Formula, Symmetry, System, Theory, Remark, Result, measured
Ga2Te2Se, Cc, -, r²SCAN+rVV10, -, bulk modulus K 34 GPa, "Ga2Te2Se (defect zincblende, semi-periodic 2D vacancy structures, F-43m): bulk modulus = 40.5 GPa (powder, 300 K, high-pressure X-ray diffraction in diamond anvil cell)"
YMoO3, Pnma, +1.2% uniaxial strain along [001], HSE06, not the ground state, largest on-site spin moment 1.934 μB; elastic strain energy 0.921 meV atom⁻¹; applied uniaxial stress (σ > 0 for tension) 1.983 GPa, -
SrAg6Sb2, P4/mmm, -, r2SCAN, -, bare intraband plasma frequency ħω_p 5.04 eV; minimum unscreened plasma energy over polarizations 4.58 eV; energy of the lowest-lying plasmon 9.45 eV; plasmonic quality factor −ε1/ε2 at 633 nm 0.46; αs (opaque sample) 44 %, -
Zr₄CN₃, Amm2, -, vdW-DF3-opt1, -, volume 12.5 Å³ per atom, -
Ti₂Nb₃Si₄, P2₁/c, -, r2SCAN, -, mean Bader charge on titanium atoms 1.33 e; mean Bader charge on niobium atoms 0.76 e; mean Bader charge on silicon atoms -1.24 e, -
GdDyCCl₂, P3m1, -, HSE06, 4f levels left out, theoretical Eg (direct) 1.31 eV, -
Ca₂LaNbO₆, R3, at 300 K, r2SCAN, -, cubic anharmonic force as a percentage of the harmonic force at classical thermal displacements 17; percentage contribution of four-phonon processes to the scattering of heat-carrying phonons 4; Wigner coherence term as a percentage of total κL 11, -
CuAu₁₄Zn, Amm2, -, r2SCAN, -, DOS at the Fermi level 0.26 per eV per atom, -
ScMgIr₂, P4/mmm, -, r2SCAN, -, absorption cross section per unit volume of a small sphere in water from 400 to 700 nm 22 μm²/μm³; absorption cross section per unit volume of a small sphere in water from 700 to 1350 nm 6.2 μm²/μm³, -
Si₀.₁₂₅Ge₀.₈₇₅/Zn₀.₀₆₂₅Mg₀.₉₃₇₅S heterojunction grown on Ge(110), -, -, HSE06+SOC, this method failed a lab check: barrier for electrons, CBM of Zn₀.₀₆₂₅Mg₀.₉₃₇₅S relative to Si₀.₁₂₅Ge₀.₈₇₅ 0.464 eV, -
La₃Rh₇Au₂, R3̄m, -, r2SCAN, -, (ρλ)_max (worst transport axis) 38.3 ×10⁻¹⁶ Ω m², -
wurtzite BeO, P6₃mc, Li-vacancy pair (Li_Be–v_O), HSE06, Li_Be–v_O(-3) is lower with its parts further apart, metastable ε(-2/-3) − Ev 8.85 eV; metastable Ec − ε(-2/-3) 0.73 eV, -
full-Heusler MnCo₂Sn, -, +1.5% biaxial strain in the (111) plane, TM, -, magnetic moment 1.26 μB per atom, unstrained MnCo2Sn (Fm-3m): saturation moment per atom = 1.27 μB
Rb₂MgCdCl₆, R3̄m, -, r²SCAN+rVV10, -, splitting of the top two valence bands 0.00 eV, -
Sr₂MoOS₃, P1, -, r2SCAN, -, maximum magnetic moment on an individual atom 0.82 μB; Js 0.00 T; energetic preference for ferromagnetism over the lowest-lying alternative ordering -285 meV per magnetic atom, -
BaSc₂HfO₆, Pmc2₁, -, MACE-MPA-0 (machine-learned potential), -, ΔEf -3.43 eV atom⁻¹, -